Calculated properties

## HgZn2Te3 (space group Cc)
Boltzmann equation in r2SCAN+rVV10 results
fraction of the phonon thermal conductivity carried by interband tunneling at 300 K (r2SCAN BTE): 6.01 %
κL,max/κL,min at 300 K (r2SCAN, BTE): 1.28
lowest directional κL at 300 K (r2SCAN, phonon BTE): 1.46 W m-1 K-1
r2SCAN BTE mode-averaged phonon linewidth normalized by frequency at 300 K: 2.42 %
r²SCAN+rVV10 κl,avg at T = 300 K: 1.69 W m-1 K-1

## smithsonite (ZnCO3) (space group R-3c)
Boltzmann equation in r2SCAN results
fraction of the phonon thermal conductivity carried by interband tunneling at 300 K (r2SCAN BTE): 6.62 %
ratio of the largest to the smallest principal lattice thermal conductivity at 300 K calculated with r2SCAN: 1.06
smallest principal value of the lattice thermal conductivity tensor at 300 K calculated with the r²SCAN functional: 5.16 W m-1 K-1
average frequency-normalised phonon broadening at 300 K at the r2SCAN level: 2.3 %
lattice thermal conductivity (κxx + κyy + κzz)/3 at 300 K (r2SCAN, BTE): 5.27 W m-1 K-1
measured: thermal conductivity 3.47 W/(m K) (polycrystal, 308 K, Birch-type apparatus on machined disks)

## tetragonal Cd3ZnSe4 (space group I-42m)
Boltzmann equation in r2SCAN+rVV10 results
fraction of the phonon thermal conductivity carried by interband tunneling at 300 K (r2SCAN BTE): 2.45 %
κL,max/κL,min at 300 K (r2SCAN, BTE): 1.09
lowest directional κL at 300 K (r2SCAN, phonon BTE): 4.44 W m-1 K-1
r2SCAN BTE mode-averaged phonon linewidth normalized by frequency at 300 K: 2.39 %
r²SCAN+rVV10 κl,avg at T = 300 K: 4.7 W m-1 K-1

## tetragonal Ag2MgGeSe4 (space group I-4)
Boltzmann equation in r2SCAN results
fraction of the phonon thermal conductivity carried by interband tunneling at 300 K (r2SCAN BTE): 24.82 %
κL,max/κL,min at 300 K (r2SCAN, BTE): 1.19
lowest directional κL at 300 K (r2SCAN, phonon BTE): 0.46 W m-1 K-1
r2SCAN BTE mode-averaged phonon linewidth normalized by frequency at 300 K: 6.02 %
lattice thermal conductivity (κxx + κyy + κzz)/3 at 300 K (r2SCAN, BTE): 0.52 W m-1 K-1